Formula; Space group; Method; Remark; Mean coefficient of linear thermal expansion at T = 300 K [×10⁻⁶ K⁻¹]; Macroscopic Grüneisen parameter at 300 K; Isobaric heat capacity Cp at T = 300 K [J/(mol K)]; S(298.15 K) [J/(mol K)]; experimental value
Sc4PS3; Pm-3m; PET-OMAD-S (machine-learned potential); -; 9.028; 1.352; 178.88; 192.24; -
CaF2-type NiSi2; -; GGA-PBEsol; -; 9.892; 1.682; 65.88; 64.89; linear thermal expansion coefficient = 12.06 10⁻⁶/K, standard entropy = 65.3 J/(mol K) (298 K)
NaCl-type SnSb; -; PET-OMAD-S (machine-learned potential); -; 18.95; 2.149; 50.84; 92.66; SnSb (phase not stated): linear thermal expansion coefficient = 15.8 10⁻⁶/K (298 K)
WC-type MoP; -; GGA-PBEsol; -; 5.212; 1.464; 42.76; 41.04; -
Sn3C5; #215; PET-OMAD-S (machine-learned potential); -; 5.391; 1.265; 138.64; 133.68; -
B4As3P; Cm; r2SCAN meta-GGA; -; 3.579; 0.773; 131.76; 111.92; -
rock-salt LaSe; Fm-3m; DFT-LDA; -; 9.684; 1.590; 49.60; 78.86; heat capacity = 11.757 cal/(mol K) (298 K), standard entropy = 19.4 cal/(mol K) (298 K)
Co2AlSi3; #224; PET-OMAD-S (machine-learned potential); -; 14.71; 2.526; 132.72; 126.24; -
ordered Si0.5Ge0.5O2; #20; PET-OMAD-S (machine-learned potential); -; 13.92; 0.362; 49.71; 53.31; -
InBi; F-43m; GGA-PBEsol; -; 2.498; 0.250; 49.06; 103.08; InBi (B10 tetragonal, P4/nmm): linear thermal expansion coefficient = -85 10⁻⁶/K (along c, 298 K), Grüneisen parameter = 0.6 (298 K, approximate value)
wolframite-type ScTaO4; -; r2SCAN meta-GGA; -; 3.760; 0.809; 111.90; 104.58; -
HfNi2Si2; Fmmm; PET-OMAD-S (machine-learned potential); -; 9.056; 1.743; 110.45; 131.90; -
Mo3As2P; #155; PET-OMAD-S (machine-learned potential); -; 7.183; 1.654; 135.72; 154.02; -
rock-salt SrO; Fm-3m; GGA-PBEsol; -; 12.82; 1.640; 45.76; 54.84; linear thermal expansion coefficient = 13.72 10⁻⁶/K (rock salt, 293 to 593 K, X-ray diffraction), Grüneisen parameter = 1.74, heat capacity = 44.56 J/(mol K) (298 K), standard entropy = 53.58 J/(mol K) (298.15 K)
Pd3Hf; #221; GGA-PBEsol; -; 9.229; 2.209; 97.88; 143.04; -
Pt4Al3Sn5; P-43m; PET-OMAD-S (machine-learned potential); -; 13.02; 2.207; 292.8; 449.4; -
CsCl-type RuSi; -; PET-OMAD-S (machine-learned potential); -; 9.677; 2.419; 45.32; 49.96; -
Ag2Al2Se3S; #5; GGA-PBEsol; -; 2.600; 0.259; 182.96; 289.92; -
CdSnSe2; #123; GGA-PBEsol; -; 19.67; 2.206; 102.04; 181.12; -
InGaS2; Pmn21; PET-OMAD-S (machine-learned potential); -; 7.197; 0.270; 91.92; 130.56; -
Fe; #225; PET-OMAD-S (machine-learned potential); -; 11.12; 2.622; 23.28; 25.01; "Fe (alpha, Im-3m): standard entropy = 27.32 J/(mol K); Fe (bcc, Im-3m): linear thermal expansion coefficient = 12 10⁻⁶/K (298 K), Grüneisen parameter = 1.6; Fe (α, bcc, Im-3m): heat capacity = 26 J/(mol K)"
ordered Ba0.5Ca0.5; #221; GGA-PBEsol; -; 20.00; 0.851; 26.13; 53.99; -
CdCN2; #166; GGA-PBEsol; doubtful: it relaxed to a cell whose proportions differ from the given one's by over 8%; 10.26; 1.255; 70.76; 84.64; -
CdSiP2 chalcopyrite; -; PET-OMAD-S (machine-learned potential); -; 2.106; 0.303; 85.64; 109.36; linear thermal expansion coefficient = 11 10⁻⁶/K (along a, 300 to 570 K), standard entropy = 122.2 J/(mol K)
TiIrGe; #216; r2SCAN meta-GGA; -; 7.321; 1.663; 73.92; 102.33; -
Nb6PtAu; #200; GGA-PBEsol; -; 6.807; 1.822; 199.20; 291.60; -
CuAl; #59; PET-OMAD-S (machine-learned potential); -; 17.14; 1.999; 47.08; 58.10; "CuAl (body-centred orthorhombic): linear thermal expansion coefficient = 11.9 10⁻⁶/K; CuAl (C2/m): heat capacity = 48.2 J/(mol K) (298 K)"
ordered Na0.25Li0.75H; #221; GGA-PBEsol; doubtful; 38.31; 1.377; 32.92; 26.50; -
zinc-blende ZnSe; F-43m; PET-OMAD-S (machine-learned potential); -; 6.919; 0.740; 47.54; 72.68; linear thermal expansion coefficient = 7.1 10⁻⁶/K (273 K), Grüneisen parameter = 0 (zincblende, low-temperature limit, from thermal expansion), heat capacity = 49 J/(mol K) (sphalerite), standard entropy = 16.8 cal/(mol K) (298 K)
LuGaB2O6; #148; PET-OMAD-S (machine-learned potential); -; 4.330; 0.686; 164.4; 163.8; -
wurtzite GaN; -; GGA-PBEsol; -; 3.737; 0.814; 35.64; 33.00; linear thermal expansion coefficient = 5.59 10⁻⁶/K (hexagonal, used for in-plane mismatch), heat capacity = 36 J/(mol K), standard entropy = 36.4 J/(mol K) (at 298 K, by low-temperature heat-capacity calorimetry)
AlB2; P6/mmm; GGA-PBEsol; -; 9.288; 1.632; 48.78; 35.97; heat capacity = 43.64 J/(mol K) (AlB2 type), standard entropy = 34.73 J/(mol K) (298.15 K)